Ag2Ta4O11 in R-3c
functional: r2SCAN meta-GGA
electron Frohlich coupling: 1.77
electron polaron binding: 126 meV
electron polaron mass: 0.74 m_e
hole Frohlich coupling: 5.44
hole polaron binding: 403 meV
mean longitudinal polar phonon: 69 meV

AgCoCrF6 in P-31c
functional: r²SCAN+U
energy above hull: 29 meV/atom
density: 4.46 g/cm³

IrPTe in P213
functional: PET-MAD-S 1.6 (machine-learned potential)
formation energy: -0.6 eV per atom

La3AgAu3 in Imm2
functional: r2SCAN meta-GGA
width of hyperbolic range: 0.00 eV
mean interband ε2 from 800 to 2500 nm: 44

cubic spinel germanium(IV) nitride, P substitutional on N (PN), in equilibrium with the phases into which the crystal would decompose
functional: r²SCAN with HSE06 band edges
remark: further charges may be stable
formation energy with Fermi level in mid gap: 5.00 eV

WCrIr2 in I4/mmm
functional: r2SCAN meta-GGA
reflectance (450 nm): 59 %
reflectance (550 nm): 58 %
reflectance (633 nm): 58 %
reflectance (650 nm): 58 %

Mg6SnAl in P4/mmm, on the lattice of Mg6GaAl
functional: M06-SX
calculated band gap: 0.0 eV

Ag6ZnAl5 in C2/m
functional: r2SCAN meta-GGA
permittivity at 633 nm (ε1): -18
permittivity at 633 nm (ε2): 20

Sr2CuRuO6 in I4/m
functional: r2SCAN meta-GGA
formation energy: -1.9 eV per atom

dicobalt silicide in Fm-3m
functional: PET-OMat-S (machine-learned potential)
remark: without LO-TO splitting
highest zone-center phonon: 416 cm⁻¹

Cs2S3 (010) [Cmc21] on a Cu2ZnSnS4 (100) [I-4] substrate, fit 2
functional: r²SCAN+rVV10 with HSE06 band edges
valence offset (film less substrate): -0.0535 eV
conduction offset (film less substrate): 1.03 eV

TaMoNi14 in P4/mmm
functional: r²SCAN + spin-orbit coupling
spin magnetisation: 0.27 T

Ca6ZrS8 in Fm-3m
functional: DD-RSH-CAM
calculated smallest direct gap: 3.848 eV

Ti3AlC (111) [Pm-3m]/Cr2O3 (0001) [R-3c] interface
functional: r²SCAN+rVV10
remark: this method failed a lab check: work of separation
work of separation: 2.74 J/m²

MgCr4Se8 in F-43m
functional: r2SCAN meta-GGA
site moments (Cr): 2.82 μB

La2Pd3Al5 in Ibam, (010) surface, ending in Al over LaPd
functional: r2SCAN meta-GGA
tensile surface stress averaged over directions: 0.6 N/m

Sn4PSe3 in I4/mmm
functional: r²SCAN+rVV10
elastic constant (C11): 140 GPa
elastic constant (C12): 31.3 GPa
elastic constant (C13): 19.5 GPa
elastic constant (C33): 127 GPa
elastic constant (C44): 15.8 GPa
elastic constant (C66): 16.8 GPa

LiBa2GaS4 in P21/m, electrons
functional: HSE06 + spin-orbit coupling
Seebeck coefficient at 300 K (doping 1e+18 per cm³): -403 μV/K
Seebeck coefficient at 300 K (doping 1e+19 per cm³): -212 μV/K
Seebeck coefficient at 300 K (doping 1e+20 per cm³): -68 μV/K

CrCoPt2 in P4/mmm
functional: DFT (PBEsol)
remark: doubtful
volume: 13 Å³ per atom
lab value: volume = 13.66 Å³/atom (diffraction)

rock salt silver(I) bromide in Fm-3m
functional: B3LYP
Debye temperature: 133 K
lab value: Debye temperature = 144 K (298 K, calorimetric, fitted to room-temperature data)

Hf2ZrGe2 in P4/mbm
functional: r2SCAN meta-GGA
redness a* less yellowness b*: -3.9

Ag2SiSe3 in P21/c, holes
functional: HSE06 + spin-orbit coupling
Seebeck coefficient at 300 K (doping 1e+18 per cm³): 592 μV/K
Seebeck coefficient at 300 K (doping 1e+19 per cm³): 395 μV/K
Seebeck coefficient at 300 K (doping 1e+20 per cm³): 209 μV/K
Seebeck coefficient at 300 K (doping 1e+21 per cm³): 67 μV/K

Na2S (111) [Fm-3m] on a NaLuS2 (0001) [R-3m] substrate
functional: r²SCAN+rVV10 with HSE06 band edges
valence offset (film less substrate): 0.215 eV
conduction offset (film less substrate): 0.553 eV

niobium metal in Im-3m
functional: revPBE+D3
lattice constant a: 3.241 Å
lab value: a = 3.296 Å (bcc)